First-principles data

| Crystal | Space group | Method | Calculated band gap [eV] | experiment |
|---|---|---|---|---|
| Ta3Mo | Cmmm, no. 65 | r²SCAN | 0.00 | - |
| La2NbO5 | I4/m | HSE | 2.48 | - |
| hauerite (MnS2) | Pa-3 | HSE | 2.21 | band gap 2.0 eV (approximate value quoted from Zhou et al.) |
| K5PdO2I | P4/mmm | HSE | 1.62 | - |
| CsRbLi2ZrSe4 | P2, no. 3 | HSE | 3.44 | - |
| Ir2S3 | Pbcn | HSE | 1.78 | - |
| CsTlPbF4 | I4mm, no. 107 | HSE | 4.02 | - |
| beta-Ga2O3 | C2/m, no. 12 | PBE0@PBE | 4.72 | band gap 4.8 eV (β, 298 K) |